Computed values

Ba3Si2O5Br4 in P42_12, site: Ba1
functional: an estimate of Ce³⁺'s light (PBEsol ΔSCF and a learned potential's force constants)
remark: in a strongly distorted host
estimated Stokes shift of Ce³⁺: 0.64 eV
estimated width of each of Ce³⁺'s two emission bands at 300 K: 320 meV